First-principles data

baddeleyite-type titania (P21/c, #14), Y atom occupying a Ti lattice site (YTi), 25% Y
functional: TASK
total spin moment per cell: 1 Bohr magnetons
largest single-site spin moment (m_max): 0.563 Bohr magnetons

Rh (111) on a rutile-type TiO2 (100) substrate
functional: r²SCAN+rVV10
interface spacing: 1.97 Å

Br2F10Si (P21/c, #14)
functional: r²SCAN+rVV10
electron band mass: 2.60 m_e

Mo2Re2S7Te (Pm, #6)
functional: r²SCAN+rVV10
density of states within about 0.4 eV of the Fermi energy: 0.491 states/eV per atom

C3IrZn4 (P-1, #2)
functional: DFT (r2SCAN)
density: 8.12 g/cm³
energy relative to the most stable decomposition products: 64 meV/atom
density of states at the Fermi level: 0.20 per eV per atom

CdPo (cadmium polonide) (F-43m, #216)
functional: HSE06+D3
volume: 36 A^3/atom
experiment: volume = 37.01 Å³/atom (diffraction)

Cd2GeS4 (I-42m, #121)
functional: HSE06+D3
calculated energy gap: 3.2 eV

Mg6O8Zr (Fm-3m, #225), native Mg interstitial (Mg_i)
functional: r²SCAN with HSE06 band edges
remark: further charges may be stable; The perfect crystal gains by a distortion that a defect or a carrier set off in another calculation, so it is probably unstable at 0 K, and these numbers are for the undistorted form
no. of unpaired electrons for defect charge +2: 0.00
no. of unpaired electrons for defect charge +1: 1

Cd2HgSe4Zn (Cm, #8), -1.6% biaxial strain in the (001) plane
functional: DFT (PBEsol)
lowest zone-centre optic mode frequency (negative when imaginary): 20.91 cm^-1

BiF7Kr (P21/c, #14)
functional: r²SCAN+rVV10
energy above the hull (EAH): 0.0 meV/atom
cohesive energy: 2.35 eV atom⁻¹
density: 4.83 g/cm³
formation energy per atom including spin-orbit coupling: -1.320 eV atom⁻¹

Cl9HgMn2Rb3 (P-3m1, #164)
functional: r²SCAN+U+rVV10
Mn spin moment magnitude (with SOC): 4.44 Bohr magnetons

cubic Y2O3 (Ia-3), Ge on Y's site next to Ge on Y's site
functional: PBE0
remark: some electrons of Ge_Y–Ge_Y(-4) may be the host's own; the host may rearrange around Ge_Y–Ge_Y(-4)
(2-/4-) thermodynamic transition level above the valence band edge: 5.60 eV

ordered InP0.6Sb0.4 (C2, #5), neutral Sb on the P site (SbP) (site 1 of 2), 30-atom cell
functional: hybrid DFT (HSE06)
calculated widest gap in the density of states around EF: 0.802 eV
calculated HOMO-LUMO gap: 0.802 eV

AlMn2Si (Pmmm, #47)
functional: DFT (r2SCAN)
interband contribution to ε2 at 0.5 eV: 31
interband contribution to ε2 at 0.75 eV: 34
interband contribution to ε2 at 1 eV: 35
interband contribution to ε2 at 1.25 eV: 28
interband contribution to ε2 at 1.5 eV: 24
interband contribution to ε2 at 2 eV: 20

C10H8AgN3O2 (P2/c, #13)
functional: r²SCAN+rVV10
energy above the hull (EAH): 364 meV/atom
cohesive energy: 4.97 eV atom⁻¹
density: 2.19 g/cm³

YTiPd6 (Pmm2)
functional: hybrid DFT (HSE06)
remark: doubtful: it includes the strain energy of another functional's geometry
enthalpy of formation: -0.8 eV atom⁻¹

CoIr9W2 (P4/mmm, #123)
functional: r²SCAN + spin-orbit coupling
Co orbital moment for magnetization along the a axis: 0.106 Bohr magnetons
orbital magnetic moment of cobalt with spins along the b axis: 0.094 Bohr magnetons

BiTe2Y3 (Immm, #71)
functional: the Boltzmann equation for a metal (r²SCAN, scaled by Ziman's formula, with PBEsol's spin-orbit correction)
phonon contribution to the resistivity at 77 K from Ziman's formula with the r2SCAN functional and any spin-orbit coupling (SOC) correction: 7.41 μΩ-cm

Sc4Rh3Ga (P4/mmm)
functional: DFT (r2SCAN)
L* (CIELAB colour): 73
a*: 3
b* coordinate in CIELAB colour space: 9
chroma in the CIE L*a*b* colour space: 9

FeNi3Pd12 (P4/mmm, #123)
functional: DFT (r2SCAN)
cohesive energy: 4.26 eV atom⁻¹
density: 11.1 g/cm³

Al2Ge2Y (P-3m1, #164)
functional: DFT (r2SCAN)
remark: without LO-TO splitting
highest-frequency Γ mode without LO–TO splitting: 301 cm^-1

ordered Hg0.25Cd0.75S (P-43m, #215)
functional: r²SCAN+rVV10
rate of change of the band gap with pressure: 31.1 meV/GPa
calculated V(dE_g/dV): -1.95 eV
calculated volume deformation potential of the minimum direct band gap: -1.95 eV
modulus of hydrostatic compression: 62.8 GPa

HfNScZr2 (P4/mmm, #123)
functional: DFT (r2SCAN)
volume: 19 A^3/atom

Co8NbTaW2 (P3m1, #156), -3% uniaxial strain along [1-100]
functional: MS1
density of states within about 0.4 eV of the Fermi energy: 1.275 states/eV per atom

AuMn2Zr3 (P4/mmm, #123)
functional: DFT (r2SCAN)
interband contribution to ε2 at 3 eV: 11
interband contribution to ε2 at 5 eV: 7.8

Sc2Mn3Ge (Ama2)
functional: DFT (r2SCAN)
bulk modulus K: 73 GPa

F5NSr4 (Immm, #71)
functional: DFT (r2SCAN)
rms displacement of Sr along the a axis at 298 K: 0.084 Å
√⟨u_b²⟩ of Sr at 298 K: 0.087 Å
√⟨u_c²⟩ of Sr at 298 K: 0.094 Å
rms displacement of N along the a axis at 298 K: 0.083 Å
√⟨u_b²⟩ of N at 298 K: 0.088 Å
√⟨u_c²⟩ of N at 298 K: 0.106 Å

Ta2O5 (100) grown on MgCN2 (01-12)
functional: r²SCAN+rVV10
work per unit area to separate the interface into two free surfaces: 1.01 J/m^2
minimum distance across the interface d_min: 2.10 Å
interface dipole potential: 0.52 eV

CGe2ScY3 (Immm, #71)
functional: DFT (r2SCAN)
scandium electric field gradient (Vzz): -12.9 ×10²¹ V/m²
scandium electric field gradient (EFG) asymmetry parameter: 0.01
magnitude of e²qQ/h at the Sc site: 68.7 MHz
highest zero-field quadrupole resonance frequency of the Sc nuclei: 14.7 MHz
germanium electric field gradient (Vzz): -4.67 ×10²¹ V/m²
germanium electric field gradient (EFG) asymmetry parameter: 0.88

SrB4O7 (strontium tetraborate) (Pmn21, #31)
functional: DFT (r2SCAN)
maximum Pockels coefficient r_max: 0.83 pm/V
largest product of the cubed refractive index and the Pockels coefficient: 4.35 pm/V
max. EO figure of merit n³r/εr (εr parallel to the field): 0.46 pm/V

Hf2MgN3(010) (Pnma, #62)
functional: DFT (r2SCAN)
specific surface energy: 1.5 J/m^2

As2CaPd2Sc (P63/mmc, #194)
functional: DFT (r2SCAN)
density of states at the Fermi level: 0.30 per eV per atom